Calculated properties

- monoclinic hafnium(IV) oxide, defect pair of substitutional lanthanum on the hafnium site and substitutional lutetium on the hafnium site: PBE0 (remark: the host may rearrange around La_Hf–Lu_Hf(0)) pairing energy (> 0 is attractive) for La_{Hf}^0 + Lu_{Hf}^0 → (La_{Hf}–Lu_{Hf})^0 0.96 eV
- Ta2AlC(0001)/PbSe(100) junction: r²SCAN+rVV10 minimum atom–atom distance between film and substrate 2.58 angstrom
- Ca2Fe2Si2N (C2/m): r²SCAN Fe–N nearest-neighbor distance 1.80 angstrom, Fe–Si nearest-neighbor distance 2.36 angstrom, Ca–N nearest-neighbor distance 2.55 angstrom
- ZnSe(100)/K2MgH4(001) junction: r²SCAN+rVV10 work of separation per unit area 0.72 J/m2, minimum atom–atom distance between film and substrate 1.71 angstrom, interface dipole potential 2.81 eV
- VWIr3 (P-1): r²SCAN mean V Bader volume 9.0 Å^3, mean W Bader volume 12.8 Å^3, mean Ir Bader volume 16.6 Å^3
- K2AgP (Cmcm), holes: r²SCAN + spin-orbit coupling (remark: The undoped crystal's own electrons and holes change the coefficient by 10 μV/K or more up to 10¹⁸ per cm³ at 900 K, and the second set's often at heavier doping and lower temperature too. Those values hang on the gap, and on giving electrons and holes the same relaxation time. r2SCAN usually makes a gap too narrow. HSE06 gives these bands a gap of 1.83 eV) Seebeck coefficient S at T = 900 K and doping concentration 1e+18 cm⁻³ 813 μV/K, Seebeck coefficient S at T = 900 K and doping concentration 1e+19 cm⁻³ 625 μV/K, Seebeck coefficient S at T = 900 K and doping concentration 1e+20 cm⁻³ 427 μV/K, Seebeck coefficient S at T = 900 K and doping concentration 1e+21 cm⁻³ 232 μV/K
- zirconium (R-3m): r²SCAN electron population outside the atomic regions per formula unit 0.02
- face-centered cubic iridium, at T = 600 K: r²SCAN frequency below which phonons contribute 50% of κL 118 1/cm, frequency below which phonons contribute 90% of κL 151 1/cm
- Li4RhHfO6 (C2): r²SCAN ΔEf -2.27 eV/atom
- KVTe2O8 (C2/m): r²SCAN atomic volume 16.1 Å^3/atom
- (SrxCa1−x)2CuO3 (x = 0.25) (Immm), statistically disordered mixed crystal: r²SCAN average magnitude of the local Cu spin moment (atomic spheres) 0.47 μ_B
- Sr4BiNTe (I4mm), valence-band holes: HSE06 + spin-orbit coupling Seebeck coefficient S at T = 300 K and doping concentration 1e+18 cm⁻³ 383 μV/K, Seebeck coefficient S at T = 300 K and doping concentration 1e+19 cm⁻³ 198 μV/K, Seebeck coefficient S at T = 300 K and doping concentration 1e+20 cm⁻³ 74 μV/K, Seebeck coefficient S at T = 300 K and doping concentration 1e+21 cm⁻³ 22 μV/K
- BaCeCuS3 (Cmcm): HSE theoretical E_gap 2.23 eV [expt.: BaCeCuS3 (orthorhombic Eu2CuS3 type, Pnma): band gap 1.8 eV (powder, 300 K, UV-vis absorption)]
- SrAgInF6 (P4_2nm): r²SCAN ΔE(VB1–VB2) 0.00 eV
- Y2Ru2Al (Immm): r²SCAN Al a-axis RMS displacement at 298 K 0.084 angstrom, Al rms displacement from equilibrium along b, ⟨u_b²⟩^(1/2), at 298 K 0.100 angstrom, u_rms,∥c(Al, 298 K) 0.092 angstrom
- MoGa12Al6 (R-3): r²SCAN colour parameter L* 87, redness (a*) 1, colour coordinate b* 0.00, colour coordinate C* (CIELAB) 1
- ordered Ba0.8Sr0.2S (Immm): GW (G₀W₀@r²SCAN) theoretical minimum direct energy gap 4.03 eV, QP weight at the VBM 0.77, quasiparticle weight at the conduction band minimum 0.82, theoretical Eg^SOC 3.87 eV, theoretical minimum vertical band gap in the presence of SOC 4.01 eV
- Sr6ZrO8 (Fm-3m): r²SCAN electron effective mass mn* (density of states) 0.69 m₀, electron effective density of states (Nc) at 300 K 1.4e+19 cm^-3, energy distance from the lowest conduction band to the next 0.02 eV, effective hole mass 2.2 m₀, density-of-states mass md* for holes 11 m₀, NV (300 K) 9.1e+20 cm^-3
- EuZn2P2 (P-3m1): LAK total magnetic moment per atom 1.40 μB/atom [expt.: saturation moment per atom 1.4 μB (trigonal anti-La2O3 (CaAl2Si2) type, single crystal, in a saturating field, magnetisation versus field)]
- Zr3Fe8Ga (R3m): r²SCAN (remark: metallic, and in good metals electrons carry most of the heat) Pugh's ductility index (B/G) 1.92, longitudinal acoustic velocity 5.59 km/s, transverse speed of sound 3.10 km/s, average speed of sound 3.45 km/s, Debye temperature θD 423 K, amorphous limit of the lattice thermal conductivity 1.1 W m⁻¹ K⁻¹
- trizinc dicitrate dihydrate (P-1): HSE theoretical E_gap 6.52 eV
- 4H-stannic sulfide (P6_3mc): mTASK theoretical direct band gap 2.736 eV [expt.: SnS2 (P-3m1): smallest direct gap 2.88 eV (optical measurement)]
- pseudocubic Si3P4 (P-43m): DFT-LDA atomic volume 17.8 Å^3/atom
- Cu2MnGeS4 (I-4): GGA-PBEsol (remark: doubtful: two programs disagree under PBEsol) conduction-band effective mass 1.17 m₀
- SrMgSb (I4/mmm): PBEsol+D3 (remark: doubtful: it includes the strain energy of another functional's geometry) ΔEf -0.84 eV/atom
- C7H12AgNO3S (C2): r²SCAN+rVV10 energy above the convex hull 154 meV per atom, cohesive energy Ec 4.41 eV/atom, mass density 2.00 g/cm3
- Fm-3m PbS(110) on I-42d CuAlSe2(101): r²SCAN+rVV10 work of separation per unit area 0.771 J/m2, minimum atom–atom distance between film and substrate 2.25 angstrom, interface dipole potential -1.28 eV
- SrSc2Te4 (Pnma): r²SCAN+rVV10 energy above the convex hull 0.0 meV per atom, cohesive energy Ec 4.53 eV/atom, mass density 5.32 g/cm3, DFT+SOC formation energy -1.611 eV/atom
- Ca2ZrO4 (Pbam): r²SCAN static k value 18.6
- magnesium boronitride (P6_3/mmc), +1.5% biaxial (0001) strain at constant perpendicular cell length: PET-MAD-S 1.6 (machine-learned potential) strain energy Es 3.916 meV per atom, avg. in-plane stress (+ = tension) 3.265 GPa
- SrGa3Sn (Imm2): r²SCAN unscreened free-carrier plasma energy ħω_p 5.52 eV, lowest principal unscreened plasma frequency 2.37 eV, lowest-energy plasmon 12.48 eV, solar-weighted absorptance of an optically thick sample 37 %, daylight transmission at 10 nm thickness 16 %, spectral width of the indefinite-permittivity range 0.80 eV
- Cs8SI3Cl3 (R-3m): r²SCAN+rVV10 average QTAIM charge of Cs 0.81 e, average QTAIM charge of S -1.46 e, average QTAIM charge of I -0.82 e, average QTAIM charge of Cl -0.86 e